* SrAg<sub>3</sub>Ge (space group P4/nmm): r2SCAN meta-GGA position of the reflectivity dip 690 nm, reflectance at the dip 57 %
* double perovskite Ba<sub>2</sub>ErRuO<sub>6</sub>, 300 K: r2SCAN meta-GGA median free path ℓ of the phonons that carry heat 15 nm, median group speed of heat-conducting phonon modes 2.8 km/s, median lifetime of heat-carrying phonons 7.9 ps
* Ti<sub>6</sub>Si<sub>2</sub>C (space group P-62m): r2SCAN meta-GGA intrinsic resistivity at 300 K 19.2 μΩ-cm
* InGaAlVAs<sub>4</sub> (space group Pm), +0.8% strain applied along the [100] axis: r2SCAN0 net magnetization 0.25 μ_B/atom
* YZr4O9 (space group P1), at 2.5 GPa: r2SCAN+D3(BJ) density of states within about 0.4 eV of the Fermi energy 0.295 states/eV per atom
* tetragonal magnesium germanium arsenide (101)/monoclinic ditellurium pentoxide (001): r2SCAN+rVV10 with HSE06 band edges valence band offset E<sub>v</sub>(MgGeAs<sub>2</sub>) − E<sub>v</sub>(Te<sub>2</sub>O<sub>5</sub>) 2.02 eV, conduction band offset E<sub>c</sub>(MgGeAs<sub>2</sub>) − E<sub>c</sub>(Te<sub>2</sub>O<sub>5</sub>) 0.199 eV
* BeCd4SSe4 (space group R3m), (11-20) surface, 4.1 Å film: r2SCAN+D3(BJ) surface ionisation energy 6.21 eV
* TiCuZn<sub>2</sub> (space group P4/mmm): r2SCAN meta-GGA g(E<sub>F</sub>) 0.38 per eV per atom
* TaS<sub>5</sub> (space group P2<sub>1</sub>/m): HSE06 + SOC electrical conductivity per relaxation time σ/τ of the undoped material in its most conductive direction at 300 K 420 ×10¹⁸ per Ω m s, electrical conductivity per relaxation time σ/τ of the undoped material in its most conductive direction at 600 K 410 ×10¹⁸ per Ω m s, electrical conductivity per relaxation time σ/τ of the undoped material in its most conductive direction at 900 K 410 ×10¹⁸ per Ω m s, relaxation-time-normalized conductivity at 300 K (undoped, second-highest principal value) 54 ×10¹⁸ per Ω m s, relaxation-time-normalized conductivity at 600 K (undoped, second-highest principal value) 55 ×10¹⁸ per Ω m s, relaxation-time-normalized conductivity at 900 K (undoped, second-highest principal value) 57 ×10¹⁸ per Ω m s
* Fe<sub>3</sub>Pt<sub>12</sub>Cu (space group P4/mmm): HSE06 hybrid DFT (remark: not the ground state) calculated VBM–CBM gap 0.00 eV
* ordered LaAlSe<sub>0.5</sub>S<sub>1.5</sub> (space group Pm): AM05 directionally averaged hole effective mass (harmonic mean) 0.718 m_0
* copper(I) vanadate (space group C2/c): the RPA on formation and cohesion (on r2SCAN's orbitals) RPA formation energy -1.30 eV per atom
* SrTiPt (space group P4/nmm): LAK density of states within about 0.2 eV of the Fermi energy 0.996 states/eV per atom
* NaYbSiO<sub>4</sub> (space group Pnma), 600 K: r2SCAN meta-GGA phonon thermal conductivity (κ<sub>ph</sub>) 2.7 W/m·K, isotope-pure lattice thermal conductivity (LTC) 2.7 W/m·K, lattice thermal conductivity κ<sub>L</sub> for 100 nm grains 2.2 W/m·K, lattice contribution to the thermal diffusivity 0.93 mm²/s, volumetric specific heat at constant volume 2.94 MJ/(m³ K), heat-capacity-weighted anharmonic phonon linewidth as a percentage of frequency 3.7
* MgP4 (space group P41212): r2SCAN meta-GGA formation energy from the elements -0.40 eV per atom
* Sc2NiIrIn4 (space group Amm2): r2SCAN meta-GGA B<sub>0</sub> 105 GPa
* HfSnSSe3 (space group Cm): r2SCAN+rVV10 atomic volume 25.1 Å³ per atom
* Zr<sub>4</sub>CoSi (space group P4/mcc): r2SCAN meta-GGA interband ε<sub>2</sub> at 0.5 eV 86, interband ε<sub>2</sub> at 0.75 eV 61, interband ε<sub>2</sub> at 1 eV 41, interband ε<sub>2</sub> at 1.25 eV 33, interband ε<sub>2</sub> at 1.5 eV 25, interband ε<sub>2</sub> at 2 eV 22
* CrCoZn<sub>2</sub> (space group P4mm): r2SCAN + SOC orbital moment per Co atom (M ∥ c) 0.054 μ_B, Co orbital magnetic moment (spin quantization axis along [1 −1 0]) 0.058 μ_B
* Na<sub>2</sub>CuNiF<sub>6</sub> (space group P2<sub>1</sub>/c): r2SCAN+U effective mass of electrons 11.00 m_0
* lanthanum silver oxysulfide (space group P4/nmm), N incorporated on the O sublattice, defect formation energy minimized over growth conditions: r2SCAN with HSE06 band edges (remark: The perfect crystal gains by a distortion that a defect or a carrier set off in another calculation, so it is probably unstable at 0 K, and these numbers are for the undistorted form) formation energy (charge +2, Fermi level at VBM) 2.89 eV, formation energy (charge -1, Fermi level at VBM) 4.31 eV
* CdPuF<sub>5</sub> (space group C2/c): r2SCAN+U ΔE<sub>hull</sub> 127 meV atom⁻¹, ρ 5.92 g/cc
* diplatinum silicide (space group I4/mmm), (100) in-plane biaxial strain of -2.4%: PET-OMAD-S (machine-learned potential) atomic volume 15.0 Å³ per atom [measured: unstrained Pt2Si (I4/mmm): volume 15.49 Å³/atom (diffraction)]
* Na<sub>2</sub>TlSn<sub>2</sub>Cl<sub>7</sub> (space group Imm2): r2SCAN+rVV10 shifted to the HSE06 gap calculated onset–gap separation (E<sub>onset</sub> − E<sub>gap</sub>) 0.00 eV, photon energy hν at the 10 per micron onset of direct absorption 3.02 eV, direct contribution to the absorption coefficient at 589 nm 0.00 per μm, ideal solar cell efficiency for a 0.5 μm thick absorber with direct absorption only 12.8 %